First-principles data

r2SCAN+rVV10 predicts that the tin sulfide SnS (Cmc2_1, #36) has a calculated smallest direct gap of 1.341 eV. Measurements on SnS (alpha-SnS, orthorhombic Pnma) find a smallest direct gap of 1.3 eV (single crystal, 300 K, spectroscopic ellipsometry).

DFT-HSE06 predicts that orthorhombic PbF2 has a calculated smallest direct gap of 5.869 eV. In the lab, PbF2 (CaF2 type, Fm-3m) shows a band gap of 5.0 eV (approximate).

r2SCAN+D3(BJ) predicts that CO2 (Cc) has a calculated smallest direct gap of 8.277 eV.

SCAN0 gives Ag2GeTe3 (Cmc21) a calculated smallest direct gap of 1.417 eV.

DFT-HSE06 gives parawollastonite-type CdSiO3 (uniaxial strain ∥ [010]: +1%) a calculated smallest direct gap of 4.462 eV. As measured, unstrained CdSiO3 (P21/c) has a band gap of 5.1 eV (powder, 10 K, synchrotron UV-VUV luminescence excitation edge).

DFT-HSE06 gives KB2TaO6 (R-3, #148) a calculated smallest direct gap of 5.099 eV.

PBE0@PBE predicts that the lithium barium arsenide LiBaAs (P-6m2, #187) has a calculated smallest direct gap of 1.869 eV.

DFT-HSE06 predicts that PtSCl2 (P-1, #2) ((100) in-plane biaxial strain of -1.2%) has a calculated smallest direct gap of 2.916 eV.

HISS+SOC predicts that a CdSbSe2I(110) slab (C2/m, #12) (7.9-Å-thick slab) has a calculated smallest direct gap of 2.674 eV.

r2SCAN+D3(BJ)-ATM gives TiPt2S3Se3 (Cm, #8) (-2.25% (001) biaxial strain, out-of-plane dimension fixed) a calculated smallest direct gap of 0.605 eV.

GW (G₀W₀@HSE06) predicts that GaAlS2Se (Cm, #8) ((100) in-plane biaxial strain of +1%) has a calculated smallest direct gap of 3.767 eV.

DD-r2SCANH gives In3Al4P4As3 (R3m, #160) (under 3 GPa pressure) a calculated smallest direct gap of 2.205 eV.